Calculated properties

According to PET-OMAD-S (machine-learned potential), triclinic SrAg2GeS2Se2 [#1] (P1 order with 50% unlike pairs) has a mean atomic volume of 23.2 Å3/atom.

According to rev-vdW-DF2, tetragonal URu2Si2 [#139] has a mean atomic volume of 16.3 Å3/atom. In the lab, it shows a volume of 16.32 Å³/atom (diffraction).

According to OFR2, tetragonal Sc2RuCo [#123] has a mean atomic volume of 15.4 Å3/atom.

According to r2SCAN, tetragonal ZnPdF4 [#82] has a mean atomic volume of 13.3 Å3/atom.

At the r2SCAN level, monoclinic Bi2(O2)F6 [#14] shows a mean atomic volume of 15.2 Å3/atom.

At the r2SCAN level, rhombohedral Na8PbSi6O18 [#166] shows a mean atomic volume of 12.3 Å3/atom.

At the PBEsol level, ZrTi3N2 [Imma] (at 2 GPa) shows a mean atomic volume of 12.8 Å3/atom.

At the MACE-MPA-0 (machine-learned potential) level, Hg2GeSiSb4 [I-4] shows a mean atomic volume of 32.3 Å3/atom.

At the r²SCAN+rVV10 level, DyBiBr6 [C2] shows a mean atomic volume of 34.7 Å3/atom.

At the LAK level, tetragonal Zn4S3Se [#139] shows a mean atomic volume of 17.6 Å3/atom.

At the HSE06 level, HgSnS [Pmn21] shows a mean atomic volume of 29.1 Å3/atom.

At the PBEsol level, CaAuGa [Imm2] shows a mean atomic volume of 20.8 Å3/atom. As measured, CaAuGa (Pnma) has a volume of 21.31 Å³/atom (diffraction).

According to r2SCAN, monoclinic Ca2Rh2In3Sn [#8] has a mean atomic volume of 22.2 Å3/atom.

At the rev-vdW-DF2 level, Ba2TiO4 [P21/c] shows a mean atomic volume of 17.6 Å3/atom. Measurements on it find a volume of 17.61 Å³/atom (diffraction).

According to r2SCAN, cubic BaSrAgAu [#216] has a mean atomic volume of 30.7 Å3/atom.

According to r2SCAN, rhombohedral FrRhF6 [#148] has a mean atomic volume of 18.2 Å3/atom.

According to r2SCAN, Pd3ZnB [Cmmm] has a mean atomic volume of 13.7 Å3/atom.

At the PBEsol level, rhombohedral Ti3Mo3AgAl [#146] shows a mean atomic volume of 15.6 Å3/atom.

At the r²SCAN+rVV10 level, monoclinic Cs6IBr5 [#12] shows a mean atomic volume of 48.6 Å3/atom.

According to SevenNet-l3i5+D3(BJ) (machine-learned potential), anhydrous copper nitroprusside (FeCuC5N6O) (+1.2% biaxial strain in the (001) plane) (remark: doubtful: it relaxed to a cell whose proportions differ from the given one's by over 8%) has a mean atomic volume of 18.5 Å3/atom.

According to r²SCAN+rVV10, tetragonal W2CuAl5 [#115] has a mean atomic volume of 14.3 Å3/atom.

At the r2SCAN level, orthorhombic YNiGa2Al2 [#63] shows a mean atomic volume of 17.0 Å3/atom.

According to GFN1-xTB (tight binding), rhombohedral Sn3Ge12Si [#160] has a mean atomic volume of 25.6 Å3/atom.

At the LDA level, hexagonal Nb4Cu3 [#191] shows a mean atomic volume of 14.5 Å3/atom.

At the r²SCAN+SOC level, Cs2Cd2SnTe4 [C2/m] shows a mean atomic volume of 38.9 Å3/atom.

At the PBEsol level, BaYRe4P4 [P4/mmm] (at 3 GPa) shows a mean atomic volume of 17.6 Å3/atom.

At the PBEsol level, hexagonal dimanganese nitride (Mn2N) [#194] (+2.4% biaxial strain in the (0001) plane) shows a mean atomic volume of 8.8 Å3/atom.

At the r2SCAN level, tetragonal Mg3NiPt12 [#123] shows a mean atomic volume of 14.9 Å3/atom.

At the r2SCAN level, monoclinic W3Mo [#10] shows a mean atomic volume of 15.8 Å3/atom.

At the r²SCAN+rVV10 level, a random alloy of Cd0.875Pd0.125Se [P63mc] (remark: The cell didn't keep the structure that is given, since its atoms moved up to 1.1 Å from their sites and it was strained by 9%, so its values are those of a distorted form) shows a mean atomic volume of 26.8 Å3/atom.

According to PBEsol, monoclinic Ag3Rh3Ir6Al4 [#8] has a mean atomic volume of 14.4 Å3/atom.

According to r2SCAN, hexagonal Nb4InB2P [#187] has a mean atomic volume of 15.4 Å3/atom.